First-principles data

Within r²SCAN, Nb2PdPt (Cmmm) is found to have a colour CIELAB (L*) of 83, a colour CIELAB (a*) of -1, a colour CIELAB (b*) of 10 and a colour CIELAB (C*) of 10.

orthorhombic AuCaSr (Pnma) was studied in r²SCAN, where its quadrupole coupling size (Ca) equals 0.839 MHz and its highest NQR line (Ca) equals 0.165 MHz.

Experimentally, O (solid) has a density of 1.568 g/cm³ (0 K). orthorhombic oxygen (O) (Cmcm) was studied in HSE06+D3, where its lattice constant a equals 7.701 Å, its lattice constant b equals 4.277 Å, its lattice constant c equals 2.998 Å and its density equals 2.152 g/cm³.

Within r2SCAN+rVV10, P63/mmc Al5C3N(0001) on P63/mmc K3As(0001) is found to have a work of separation of 0.274 J/m², a shortest distance across of 3.44 Å and an interface dipole of 0.448 eV.

Within HSE06, rhombohedral Al<sub>3</sub>IrTi<sub>2</sub> (R-3m) is found to have an elastic constant C33 of 350.0 GPa, an elastic constant C44 of 120.0 GPa, a Poisson's ratio (Hill average) of 0.226, a longitudinal speed of sound in a polycrystal of 6.784 km/s, a transverse speed of sound in a polycrystal of 4.034 km/s and an elastic Debye temperature of 536.1 K.

K2HgUI6 (R3) was studied in r2SCAN+U, where its electrons per atom (filled shells, K 3p) equals 6.0, its band centre from the valence band top (filled shells, K 3p) equals -13.45 eV, its electrons per atom (filled shells, Hg 5d) equals 10, its band centre from the valence band top (filled shells, Hg 5d) equals -4.44 eV, its electrons per atom (filled shells, U 6d) equals 2.4 and its electrons per atom (filled shells, U 5f) equals 2.8.

As measured, Ga2Mg (P63/mmc) has a volume of 19.01 Å³/atom (diffraction). Within PET-MAD-S 1.6 (machine-learned potential), monoclinic Ga<sub>2</sub>Mg (C2/c) is found to have a volume of 18.5 Å³ per atom.

Within r2SCAN+rVV10, triclinic C<sub>16</sub>H<sub>12</sub>F<sub>3</sub>NO<sub>2</sub> (P-1) is found to have a mean electron effective mass of 17.00 electron masses.